First-principles data

HSE predicts that Cs4NiAs2 (space group R-3m) has a calculated bandgap of 1.69 eV.
AM05 gives As2 Nb1 Zr1 (space group P63mc) (remark: doubtful: it includes the strain energy of another functional's geometry) a formation energy of -0.82 eV per atom.
r²SCAN predicts that N3 W1 Y1 (space group Cmcm) (at 600 K) has a frequency at 50% cumulative lattice thermal conductivity for 100 nm grains of 96 1/cm and a frequency at 90% cumulative lattice thermal conductivity for 100 nm grains of 390 1/cm.
HSE gives Sb1 Se1 Th1 (space group P4/nmm) a calculated Eg^SOC of 0.00 eV.
EAM (force field) gives Al1 Au6 Co1 (space group P4/mmm) (remark: not the ground state) an average volume per atom of 16.2 Å³ per atom.
r2SCAN+U gives a neutral vacancy on the Sr sublattice in O9 Sr1 V4 (space group P4/n) (Sr-rich) a total magnetic moment change ΔM of 2 μB.
HSE06 + spin-orbit coupling gives holes in Bi1 La1 O3 (space group R-3) a (S²σ/τ)_max at T = 300 K of 9.7 ×10¹⁰ W/(m K² s), a (S²σ/τ)_max at T = 600 K of 15 ×10¹⁰ W/(m K² s) and a (S²σ/τ)_max at T = 900 K of 17 ×10¹⁰ W/(m K² s).
r²SCAN gives Al1 N1 O1 Zn1 (space group Pca21) a Zn rms displacement from equilibrium along a, ⟨u_a²⟩^(1/2), at 298 K of 0.076 angstrom, an rms vibrational amplitude of Zn in the b direction at 298 K of 0.069 angstrom, a 298 K rms displacement ⟨u_c²⟩^(1/2) of zinc atoms of 0.080 angstrom, an Al rms displacement from equilibrium along a, ⟨u_a²⟩^(1/2), at 298 K of 0.059 angstrom, an rms vibrational amplitude of Al in the b direction at 298 K of 0.061 angstrom and a 298 K rms displacement ⟨u_c²⟩^(1/2) of aluminum atoms of 0.061 angstrom.
GGA-PBEsol predicts that Mg3Hg2STe4 (space group R3m) has an electron effective mass of 0.06 m_e.
r2SCAN+rVV10 gives As2 O11 Te3 (space group P-1) an E_exf of 21.9 meV/Å^2, a layer exfoliation energy (ΔE_exf) of 65 meV/atom and an ionization potential of the 2D sheet of 7.02 eV.
HSE gives KBa2IrO4 (space group I4/mmm) a calculated smallest valence-to-conduction band separation at the same k-point of 2.02 eV.
evGW0@r2SCAN gives SbF3 (space group Ama2) (at 1 GPa) (remark: doubtful: the step to a band edge, which was taken from another method's bands, may not hold here) a calculated bandgap of 7.28 eV. When SbF3 (Ama2) at ambient pressure is measured, the optical gap is 4.3 eV (UV-vis-NIR absorption edge).
r2SCAN+rVV10 gives the (001) Cu1 Hg2 In1 Se4 surface (space group Cm) (terminated by half a layer of Cu over Se and, on the other side, terminated by half a layer of Cu over Hg) a mean surface energy γ of 0.41 J/m2 and an average isotropic surface stress (positive = tensile) of 0.0 N/m.
r2SCAN+rVV10 with HSE06 band edges predicts that the InSe(0001) (R3m)/YF3(101) (Pnma) interface has a valence-band offset (film minus the substrate) of 4.92 eV and a conduction-band offset (film minus the substrate) of -4.27 eV.
GGA-PBEsol predicts that In1 O8 Sc1 W2 (space group P-3m1) has an average volume per atom of 17.8 Å³ per atom.
GGA-PBEsol predicts that KLa2NbO6 (space group C2/m) (-1% biaxial strain in the (001) plane) has a minimum optical phonon frequency ω_min at the Γ point (imaginary modes negative) of 96.97 1/cm.
HSE gives Ge1 Si3 (space group P2/m) a minimum optical phonon frequency ω_min at the Γ point (imaginary modes negative) of 84.36 1/cm.
r²SCAN gives the (110) surface of RaF2 (space group Fm-3m) (11.2 Å film) a surface energy of 0.45 J/m2.
derived from spin-polarised G₀W₀@HSE06 predicts that Ag2 C1 F6 O2 Ru1 (space group P-1) (start: HSE06) has an Eg(G0W0) − Eg(HSE06) of 1.97 eV.
r2SCAN+rVV10 with HSE06 band edges predicts that R-3m SrCN2(01-12) on I-42d CuInS2(110) has a valence-band offset (film minus the substrate) of -1.63 eV and a conduction-band offset (film minus the substrate) of 1.59 eV.
r²SCAN gives clinoenstatite-type MgGeO3 (at 600 K) a lattice thermal conductivity along the a axis of 5.3 W/(m·K), a κL along b of 4.8 W/(m·K) and a κ_lat (c axis) of 7.9 W/(m·K).
HSE06 + spin-orbit coupling gives holes in Bi3 Nb1 O7 (space group P-1) a 900 K Seebeck coefficient when doped to 1e+18 carriers per cubic centimeter of 731 μV K⁻¹, a 900 K Seebeck coefficient when doped to 1e+19 carriers per cubic centimeter of 533 μV K⁻¹, a 900 K Seebeck coefficient when doped to 1e+20 carriers per cubic centimeter of 335 μV K⁻¹ and a 900 K Seebeck coefficient when doped to 1e+21 carriers per cubic centimeter of 142 μV K⁻¹.
r²SCAN predicts that Ge7 La3 Mn2 (space group Cmmm) has a mean net atomic charge of La from Bader analysis of 1.48 e, a mean net atomic charge of Mn from Bader analysis of 0.30 e and a mean net atomic charge of Ge from Bader analysis of -0.72 e.
an index that was given by hand gives Si2 Ti2 W1 (space group P4/mbm) (gap: HSE06) (remark: with an index that was given by hand) a mask ΔBF between two pitches of 11.9 nm, a thickness giving an optical density (OD) of 3 at a wavelength of 193 nm of 45 nm, a dense L/S contrast of the mask of 91.5 %, a Re(ñ) of the film at 193 nm of 1.19 and an optical constant k of the film at 193 nm of 2.47.